permingeatite (Cu3SbSe4) by r2SCAN meta-GGA → formation energy -0.24 eV per atom [experimental value: formation enthalpy = -178 kJ/mol (at 298 K, by electromotive force measurements)]
VAuSe2 in R-3m, no. 166, at 15 GPa by GGA-PBEsol → density of states within about 0.2 eV of the Fermi level 0.394 states/eV per atom, mean Fermi velocity 3.866 10⁵ m/s
Mn6VNb in Pm, no. 6 by r2SCAN meta-GGA (remark: the magnetic order is undecided) → net magnetic moment 0.37 μB per atom
ScTaIr2 in Cmmm by MACE-MPA-0 (machine-learned potential) → volume 16.4 Å³ per atom
CdZnSeS in R3m, holes by r2SCAN + SOC (remark: The undoped crystal's own electrons and holes change the coefficient by 10 μV/K or more up to 10¹⁸ per cm³ at 900 K, and the second set's often at heavier doping and lower temperature too. Those values hang on the gap, and on giving electrons and holes the same relaxation time. r2SCAN usually makes a gap too narrow. HSE06 gives these bands a gap of 1.49 eV) → Seebeck coefficient at 300 K (doping 1e+18 per cm³) 438 μV/K, Seebeck coefficient at 300 K (doping 1e+19 per cm³) 249 μV/K, Seebeck coefficient at 300 K (doping 1e+20 per cm³) 112 μV/K, Seebeck coefficient at 300 K (doping 1e+21 per cm³) 47 μV/K
RuCo2Sr3O9 in P1, no. 1 by r2SCAN+U → bulk over shear modulus 2.54, longitudinal sound speed 6.27 km/s, transverse sound speed 3.19 km/s, mean sound speed 3.58 km/s, Debye temperature 466 K, minimum lattice thermal conductivity 1.3 W/(m K)
Al3Ga3ScSb7 in R3m, no. 160 by GGA-PBEsol → volume 29.8 Å³ per atom
Cu5Pd6Nb in Cmmm, no. 65 by r2SCAN meta-GGA → interband ε2 (0.5 eV) 45, interband ε2 (0.75 eV) 37, interband ε2 (1 eV) 36, interband ε2 (1.25 eV) 51, interband ε2 (1.5 eV) 42, interband ε2 (2 eV) 34
RhThSb in F-43m, no. 216 by r2SCAN + SOC (remark: The undoped crystal's own electrons and holes change the coefficient by 10 μV/K or more up to 10¹⁹ per cm³ at 900 K, and the second set's often at heavier doping and lower temperature too. Those values hang on the gap, and on giving electrons and holes the same relaxation time. HSE06 gives these bands a gap of 1.15 eV) → undoped conductivity over relaxation time (600 K) 0.0028 ×10¹⁸ per Ω m s, undoped conductivity over relaxation time (900 K) 0.10 ×10¹⁸ per Ω m s
Co2MnHf in Fm-3m, no. 225 by r2SCAN meta-GGA → permittivity at 633 nm (ε1) 13, permittivity at 633 nm (ε2) 22
Au6Ba14N3 in P3m1, no. 156 by r2SCAN meta-GGA → nearest neighbours (Ba–N) 2.49 Å, nearest neighbours (Ba–Au) 3.27 Å
SiSSe in P2_1/c, no. 14, nanosheet, 3 layers by HSE06+D3 → cleavage energy 0.17 J/m²
CoTi2Ge in F-43m, no. 216 by DFT-LDA → net magnetic moment 0.69 μB per atom
InAu5Ag6 in Immm, no. 71 by r2SCAN meta-GGA → absorption of a small sphere in water (400 to 700 nm) 32 μm²/μm³, absorption of a small sphere in water (700 to 1350 nm) 1.2 μm²/μm³
HfMnNa2S4 in P2/m, no. 10 by r2SCAN meta-GGA → net magnetic moment 0.00 μB per atom
HfLaSbO6 in P312, no. 149, at 600 K by r2SCAN meta-GGA → median free path (heat carriers) 13 nm, median speed (heat carriers) 2.6 km/s, median lifetime (heat carriers) 4.8 ps
hexagonal perovskite Nb4Ba5O15, on the r2SCAN structure by r2SCANh → calculated least direct gap 4.02 eV [experimental value: smallest direct gap = 3.9 eV (powder, diffuse reflectance)]
PdCu3Cs2F12 in R-3m, no. 166 by r2SCAN+U → volume 15.9 Å³ per atom
ordered SiTe1.5S0.5 in Cm, no. 8, p-type conduction by HSE06 + SOC → Seebeck coefficient at 900 K (doping 1e+18 per cm³) 738 μV/K, Seebeck coefficient at 900 K (doping 1e+19 per cm³) 544 μV/K, Seebeck coefficient at 900 K (doping 1e+20 per cm³) 346 μV/K, Seebeck coefficient at 900 K (doping 1e+21 per cm³) 150 μV/K
KS2O3 in Cc, no. 9, substitutional chlorine on the oxygen site, site 4a at 0.12 0.06 0.44, in the growth that favours it most by r2SCAN with HSE06 band edges → formation energy with Fermi level at valence band top (charge +1) -0.02 eV, formation energy with Fermi level at valence band top (charge 0) 1.48 eV, formation energy with Fermi level at valence band top (charge -1) 4.28 eV
Mg3Te2Se in Cc, no. 9, selenium-on-tellurium antisite, site 4a at 0.39 0.25 0.64, in the growth that favours it most by r2SCAN+rVV10 with HSE06 band edges → formation energy with Fermi level in mid gap 0.08 eV
SnNa4O3 in Cc, no. 9 by r2SCAN meta-GGA → bulk over shear modulus 1.64, longitudinal sound speed 4.69 km/s, transverse sound speed 2.72 km/s, mean sound speed 3.02 km/s, Debye temperature 353 K, minimum lattice thermal conductivity 0.87 W/(m K)
Rb2SrPb2S4 in C2/m by r2SCAN+rVV10 → formation energy -1.26 eV per atom
C2/m Sr2Ru3O10(100) on P63/mmc Mg(0001) by r2SCAN+rVV10 → work of separation 4.39 J/m², shortest distance across 1.88 Å, contact potential 0.230 eV